Calculated properties

formula	symmetry	measured	functional	result
PdMo5Ta6	Immm, orthorhombic	-	DFT-r2SCAN	unscreened free-carrier plasma energy ħω_p 4.44 eV; minimum principal-axis bare plasma energy ħω_p,min 4.19 eV; energy of the lowest plasmon mode 14.90 eV; −ε′/ε″ (633 nm) 0.10; percentage of solar radiation absorbed by an opaque slab 36 %; VLT (10 nm film) 16 %
LaRh2Cu3	P6/mmm	-	DFT-r2SCAN	unscreened free-carrier plasma energy ħω_p 3.14 eV; minimum principal-axis bare plasma energy ħω_p,min 3.00 eV; energy of the lowest plasmon mode 7.35 eV; −ε′/ε″ (633 nm) 0.40; percentage of solar radiation absorbed by an opaque slab 36 %; VLT (10 nm film) 23 %
AlMg4Sr	Pmma, orthorhombic	-	DFT-r2SCAN	unscreened free-carrier plasma energy ħω_p 3.60 eV; minimum principal-axis bare plasma energy ħω_p,min 2.77 eV; energy of the lowest plasmon mode 10.48 eV; −ε′/ε″ (633 nm) 0.71; percentage of solar radiation absorbed by an opaque slab 29 %; VLT (10 nm film) 17 %
CrFe2Pt	I4/mmm	-	DFT-r2SCAN	unscreened free-carrier plasma energy ħω_p 5.26 eV; minimum principal-axis bare plasma energy ħω_p,min 5.11 eV; energy of the lowest plasmon mode 11.27 eV; percentage of solar radiation absorbed by an opaque slab 42 %; VLT (10 nm film) 16 %; width of the hyperbolic region 0.00 eV
RuHfP	Pnma, orthorhombic	-	DFT-r2SCAN	unscreened free-carrier plasma energy ħω_p 2.80 eV; minimum principal-axis bare plasma energy ħω_p,min 2.59 eV; energy of the lowest plasmon mode 21.83 eV; percentage of solar radiation absorbed by an opaque slab 49 %; VLT (10 nm film) 21 %; width of the hyperbolic region 0.00 eV
Pt3Al2	P-3m1	-	DFT-r2SCAN	unscreened free-carrier plasma energy ħω_p 6.35 eV; minimum principal-axis bare plasma energy ħω_p,min 6.19 eV; energy of the lowest plasmon mode 21.00 eV; −ε′/ε″ (633 nm) 0.46; percentage of solar radiation absorbed by an opaque slab 32 %; VLT (10 nm film) 27 %
In3AgMg4	P4/mmm, tetragonal	-	DFT-r2SCAN	unscreened free-carrier plasma energy ħω_p 8.22 eV; minimum principal-axis bare plasma energy ħω_p,min 7.27 eV; energy of the lowest plasmon mode 11.13 eV; −ε′/ε″ (633 nm) 2.3; percentage of solar radiation absorbed by an opaque slab 14 %; VLT (10 nm film) 21 %
OsPr3	Pnma, orthorhombic	-	DFT-r2SCAN	unscreened free-carrier plasma energy ħω_p 2.02 eV; minimum principal-axis bare plasma energy ħω_p,min 1.80 eV; energy of the lowest plasmon mode 12.20 eV; percentage of solar radiation absorbed by an opaque slab 40 %; VLT (10 nm film) 19 %; width of the hyperbolic region 0.00 eV
primitive tetragonal Rh4YB4	-	-	DFT-r2SCAN	unscreened free-carrier plasma energy ħω_p 3.72 eV; minimum principal-axis bare plasma energy ħω_p,min 3.15 eV; percentage of solar radiation absorbed by an opaque slab 44 %; VLT (10 nm film) 24 %; interband ε2 averaged over 800–2500 nm 31
Ru3Ta2Ti	P4/mmm, tetragonal	-	DFT-r2SCAN	unscreened free-carrier plasma energy ħω_p 4.90 eV; minimum principal-axis bare plasma energy ħω_p,min 4.44 eV; energy of the lowest plasmon mode 15.39 eV; percentage of solar radiation absorbed by an opaque slab 42 %; VLT (10 nm film) 17 %; width of the hyperbolic region 0.00 eV
InCuAg2	I-4m2, tetragonal	-	DFT-r2SCAN	unscreened free-carrier plasma energy ħω_p 8.84 eV; minimum principal-axis bare plasma energy ħω_p,min 8.79 eV; energy of the lowest plasmon mode 8.91 eV; −ε′/ε″ (633 nm) 1.4; percentage of solar radiation absorbed by an opaque slab 20 %; VLT (10 nm film) 35 %
Zr5C4N	R-3m, rhombohedral	-	DFT-r2SCAN	unscreened free-carrier plasma energy ħω_p 4.00 eV; minimum principal-axis bare plasma energy ħω_p,min 3.19 eV; energy of the lowest plasmon mode 15.94 eV; percentage of solar radiation absorbed by an opaque slab 56 %; VLT (10 nm film) 32 %; width of the hyperbolic region 0.00 eV
ZnIrRuV	F-43m, cubic	-	DFT-r2SCAN	unscreened free-carrier plasma energy ħω_p 2.08 eV; energy of the lowest plasmon mode 15.75 eV; percentage of solar radiation absorbed by an opaque slab 37 %; VLT (10 nm film) 7 %; interband ε2 averaged over 800–2500 nm 20
Rh7Y4P6	Im-3m, cubic	-	DFT-r2SCAN	unscreened free-carrier plasma energy ħω_p 2.70 eV; energy of the lowest plasmon mode 18.19 eV; percentage of solar radiation absorbed by an opaque slab 48 %; VLT (10 nm film) 22 %; interband ε2 averaged over 800–2500 nm 29
Cu6Sr2Sb5	I4/mmm, tetragonal	-	DFT-r2SCAN	unscreened free-carrier plasma energy ħω_p 3.04 eV; minimum principal-axis bare plasma energy ħω_p,min 2.52 eV; energy of the lowest plasmon mode 13.59 eV; percentage of solar radiation absorbed by an opaque slab 52 %; VLT (10 nm film) 24 %; width of the hyperbolic region 0.00 eV
α-Ti	P63/mmc	plasma energy 2.52 eV (Drude fit by eye to infrared optical constants)	DFT-r2SCAN	unscreened free-carrier plasma energy ħω_p 3.93 eV; minimum principal-axis bare plasma energy ħω_p,min 3.87 eV; energy of the lowest plasmon mode 6.45 eV; −ε′/ε″ (633 nm) 0.03; percentage of solar radiation absorbed by an opaque slab 40 %; VLT (10 nm film) 16 %
ErSb (erbium antimonide)	Pm-3m, cubic	-	r2SCAN+rVV10	unscreened free-carrier plasma energy ħω_p 4.27 eV; energy of the lowest plasmon mode 15.58 eV; percentage of solar radiation absorbed by an opaque slab 46 %; VLT (10 nm film) 42 %; interband ε2 averaged over 800–2500 nm 27
Sc2CoSn2	I41/amd	-	DFT-r2SCAN	unscreened free-carrier plasma energy ħω_p 1.65 eV; minimum principal-axis bare plasma energy ħω_p,min 1.56 eV; energy of the lowest plasmon mode 14.59 eV; percentage of solar radiation absorbed by an opaque slab 48 %; VLT (10 nm film) 23 %; width of the hyperbolic region 0.00 eV
Al2RuLa8	C2/m, monoclinic	-	DFT-r2SCAN	unscreened free-carrier plasma energy ħω_p 2.35 eV; minimum principal-axis bare plasma energy ħω_p,min 2.01 eV; energy of the lowest plasmon mode 11.18 eV; −ε′/ε″ (633 nm) 0.15; percentage of solar radiation absorbed by an opaque slab 37 %; VLT (10 nm film) 17 %
PdRa2O4	I4/mmm, tetragonal	-	DFT-r2SCAN	unscreened free-carrier plasma energy ħω_p 3.57 eV; minimum principal-axis bare plasma energy ħω_p,min 0.57 eV; energy of the lowest plasmon mode 2.40 eV; transparency bandwidth above the plasmon resonance 0.00 eV; percentage of solar radiation absorbed by an opaque slab 60 %; VLT (10 nm film) 77 %
Bi2La4SbTe	P2/m, monoclinic	-	r2SCAN+rVV10	unscreened free-carrier plasma energy ħω_p 3.02 eV; energy of the lowest plasmon mode 0.85 eV; transparency bandwidth above the plasmon resonance 0.27 eV; percentage of solar radiation absorbed by an opaque slab 63 %; VLT (10 nm film) 39 %; width of the hyperbolic region 0.00 eV
Co3Fe3Ge2	Pmmm, orthorhombic	-	DFT-r2SCAN	unscreened free-carrier plasma energy ħω_p 4.37 eV; minimum principal-axis bare plasma energy ħω_p,min 3.94 eV; energy of the lowest plasmon mode 19.88 eV; −ε′/ε″ (633 nm) 0.05; percentage of solar radiation absorbed by an opaque slab 42 %; VLT (10 nm film) 21 %
FeMnTi2	P4/mmm, tetragonal	-	DFT-r2SCAN	unscreened free-carrier plasma energy ħω_p 4.83 eV; minimum principal-axis bare plasma energy ħω_p,min 4.77 eV; energy of the lowest plasmon mode 10.23 eV; percentage of solar radiation absorbed by an opaque slab 43 %; VLT (10 nm film) 18 %; width of the hyperbolic region 0.00 eV
Mg2RhIn	I-4m2	-	DFT-r2SCAN	unscreened free-carrier plasma energy ħω_p 5.05 eV; minimum principal-axis bare plasma energy ħω_p,min 4.11 eV; energy of the lowest plasmon mode 13.55 eV; percentage of solar radiation absorbed by an opaque slab 46 %; VLT (10 nm film) 20 %; width of the hyperbolic region 0.00 eV